First-principles data

formula & space group & case & experimental value & functional & remark & result \\
\hline
monoclinic KCuScSe$_{3}$ & P2$_{1}$/m & - & - & r2SCAN+rVV10 & - & average QTAIM charge of K 0.81 e; average QTAIM charge of Cu 0.41 e; average QTAIM charge of Sc 1.78 e; average QTAIM charge of Se -1.00 e \\
Be(OH)2 & P41212 & - & - & r2SCAN shifted to the HSE06 gap & - & lowest photon energy with direct absorption coefficient α$_{dir}$ ≥ 1 μm⁻¹ 7.59 eV; computed excess of the optical onset over the energy gap 0.11 eV; lowest photon energy with direct absorption coefficient α$_{dir}$ ≥ 10 μm⁻¹ 8.23 eV; optical absorption coefficient for vertical transitions at a wavelength of 589 nm 0.00 per μm; photovoltaic efficiency limit of a 0.5 μm film from direct optical transitions 0.0 % \\
rhombohedral Ca$_{2}$AsI & R$\bar{3}$m & - & - & r2SCAN+rVV10 and r2SCAN & - & Fröhlich polaron constant α of conduction electrons 1.42; binding energy of the electron polaron 37 meV; polaron mass for electrons 0.58 mₑ; valence-band Fröhlich constant 2.17; polaron binding energy E$_{p}$ (holes) 57 meV; polaron effective mass m$_{p}$* (holes) 2.1 mₑ \\
orthorhombic AgSb$_{2}$Te$_{3}$ & Immm & - & - & r2SCAN+rVV10 & - & hyperbolic window width 0.28 eV; mean interband ε″ (800–2500 nm) 45 \\
cubic Sc$_{4}$PdZn$_{3}$ & Im$\bar{3}$m & - & - & r2SCAN & - & theoretical density 5.48 g/cc; decomposition energy (negative if stable) 0 meV/atom; cohesive energy E$_{c}$ 3.61 eV per atom; N(E$_{F}$) 0.70 per eV per atom \\
monoclinic MgSb$_{2}$S$_{4}$ & C2/m & - & - & r2SCAN+rVV10 and r2SCAN & - & Raman shift Δν̃ of the most intense peak 58 cm⁻¹; integrated intensity of the strongest Raman line as a percentage of the total 26; absolute Raman scattering efficiency of the strongest line 4500 ×10⁻⁹ per cm per sr; Raman scattering efficiency dS/dΩ summed over all modes 17000 ×10⁻⁹ per cm per sr; average high-frequency dielectric constant ε$_{∞}$ 6.54 \\
amorphous Sb40S36Te24 & - & - & - & r2SCAN+rVV10 & a learned potential made the glass; this method failed its lab check; its conductivities tend to be low & Allen–Feldman thermal conductivity κ$_{AF}$ at room temperature 0.178 W/mK; thermal diffusivity D at room temperature 0.140 mm²/s \\
orthorhombic Ta$_{3}$W$_{3}$Mo$_{2}$ & Immm & - & - & PET-OMat-S (machine-learned potential) & without LO-TO splitting & maximum zone-center phonon frequency (no LO-TO splitting) 239 cm⁻¹ \\
rock-salt CdO & - & -2.4% uniaxial strain along [001] & unstrained CdO (Fm-3m): volume 12.94 Å³/atom (diffraction) & PBEsol & - & volume per atom 12.8 A^3/atom \\
AgPS3 & C2/m & - & - & r2SCAN with spin–orbit coupling & - & Seebeck coefficient at zero doping and T = 900 K -154 μV K⁻¹ \\
monoclinic Na$_{2}$CeNp$_{2}$S$_{6}$ & C2/m & - & - & r2SCAN+rVV10 & - & μ_Ce 0.64 Bohr magnetons; μ_Np 3.44 Bohr magnetons \\
monoclinic KLi$_{2}$Bi$_{3}$S$_{6}$ & C2/m & - & - & r2SCAN & - & zz component of the K electric-field-gradient tensor in its principal axis system -1.49 ×10²¹ V/m²; quadrupole asymmetry parameter for potassium 0.40; magnitude of the K quadrupole coupling constant 2.18 MHz; K NQR frequency ν$_{NQR}$ (highest line) 1.12 MHz; zz component of the Li electric-field-gradient tensor in its principal axis system 0.074 ×10²¹ V/m²; quadrupole asymmetry parameter for lithium 0.96 \\